Calculated properties

Within HSE06, LiLuO₂ in #141 is found to have a theoretical minimum direct band gap of 6.04 eV. Experimentally, VO (rock-salt, Fm-3m) has a density of 5.758 g/cm³ (287 K). Within r2SCAN+U, VO (vanadium monoxide) in #194 is found to have a theoretical density of 5.50 g/cm^3 and an energy above the lowest-energy combination of other phases of 28 meV per atom. In the lab, CoMn2O4 (spinel) shows a saturation moment per atom of 0.014 μB (4 K). spinel cobalt manganite was studied in r²SCAN, where its magnetization M equals 0.71 μ_B/atom. Within r2SCAN+U, NiIrO₃ in #2 is found to have a formation energy of -0.99 eV per atom. SrMoSe₄ in #88 was studied in HSE06@PBE, where its theoretical energy band gap equals 1.17 eV. Within r²SCAN, a neutral N monovacancy in ZrNbN₂ in #187 (36-atom cell, μ_i = μ_i(pure element)) (remark: doubtful: it includes the strain energy of another functional's geometry) is found to have a formation energy E_f of 3.12 eV. Within r²SCAN, NbWS in #129 is found to have a cell volume per atom of 16.9 Å³/atom. ordered W₀.₅Mo₀.₅C in #187 was studied in PBEsol, where its ρ_0λ within the basal plane equals 18.18 10⁻¹⁶ Ω m² and its out-of-plane (c-axis) ρλ product equals 22.65 10⁻¹⁶ Ω m². In experiments on Bi2S3 (bismuthinite, Pnma), the formation enthalpy is -34.2 kcal/mol. Within r2SCAN+D4, Bi₂S₃ (bismuth(III) sulfide) in #164 is found to have a formation energy of -0.42 eV per atom. When LaB2C2 (P4/mbm) is measured, the volume is 11.55 Å³/atom (diffraction). LaB₂C₂ in #127 was studied in r²SCAN, where its cell volume per atom equals 11.6 Å³/atom. Within r²SCAN, LuCuO₂ in #166 is found to have a theoretical density of 7.76 g/cm^3, an energy above the lowest-energy combination of other phases of 31 meV per atom and a cohesion energy of 6.05 eV per atom. Within r²SCAN, hollandite titania is found to have a magnetization M of 0.00 μ_B/atom. Na₂AuAs in #63 was studied in r2SCAN+rVV10, where its cell volume per atom equals 22.0 Å³/atom. Within PBEsol, Ru₂RhPt in #139 is found to have a frequency of the lowest Γ-point optical mode (negative values denote imaginary frequencies) of 164.8 cm⁻¹, an e-ph resistivity at room temperature (I ∥ ab) of 8.003 uOhm cm, a phonon contribution to the c-axis resistivity at room temperature of 7.438 uOhm cm, an electron-phonon coupling constant λ of 0.501 and an electron MFP at room temperature of 5.562 nm. In the lab, MgSc (Pm-3m) shows a = 3.597 Å (experiment quoted from Pearson's Handbook). CsCl-type MgSc was studied in PBEsol, where its theoretical density equals 2.543 g/cm^3, its average nearest-neighbor distance ⟨d_NN⟩ equals 3.086 Å, its lattice parameter a equals 3.563 Å and its ⟨d⟩ from the Sc site to its 8 NNs equals 3.086 Å. PbAs₂O₆ in #162 was studied in r²SCAN, where its cell volume per atom equals 12.7 Å³/atom. Within PET-OMat-S+D3(BJ) (machine-learned potential), a 2D sheet of MoS₂ (molybdenum disulphide) (180°-twisted bilayer, S-on-S stacking) is found to have an interlayer binding energy of the bilayer of 0.343 J m-2. YNiBC in P4/nmm was studied in r2SCAN, from the Fermi surface, where its average plasma frequency equals 3.37 eV. TlBr₃ (thallium tribromide) in #166 was studied in r2SCAN+rVV10, where its cell volume per atom equals 30.7 Å³/atom. Within PET-OMAD-S (machine-learned potential), CsCl-type TiOs is found to have a speed of sound (longitudinal, polycrystalline) of 5.338 km/s, a v_t (polycrystal) of 2.941 km/s and an elastic Debye temperature θ_D of 401.6 K. MgCuAs in #129 was studied in r2SCAN, harmonic, where its ω_upper/ω_lower of the lowest phonon gap (r2SCAN, 1 if none) equals 1.05, its maximum phonon frequency (r2SCAN) equals 292 cm⁻¹, its lowest zone-centre optical mode frequency calculated with r2SCAN (negative if imaginary) equals 74 cm⁻¹, its copper phonon band centre ω_av (r2SCAN) equals 108 cm⁻¹, its square root of the one-axis MSD of copper atoms at 298 K calculated with the r²SCAN functional equals 0.127 Å and its square root of the one-axis MSD of copper atoms at 0 K calculated with the r²SCAN functional equals 0.0539 Å. Ga3Sb2As in P3m1 (+0.75% biaxial strain in the (0001) plane) was studied in MACE-MPA-0 (machine-learned potential), where its cell volume per atom equals 28.1 Å³/atom. the Rh contact on Si(110) with 3 monolayers of AlP in between was studied in PBE, where its electron injection barrier equals 1.01 eV, its log10 of the density of states at midgap equals 13.14 per eV and cm² and its ideal work of separation equals 1.98 J m-2. As measured, ThO2 (Fm-3m) has a cohesive energy of 8.022 eV per atom (heats of formation). As measured, ThO2 (face-centred cubic, Fm-3m) has a density of 10 g/cm³. Within r²SCAN, ThO2 in P4/nmm is found to have a theoretical density of 10.47 g/cm^3, an energy above the lowest-energy combination of other phases of 222 meV per atom and a cohesion energy of 7.82 eV per atom.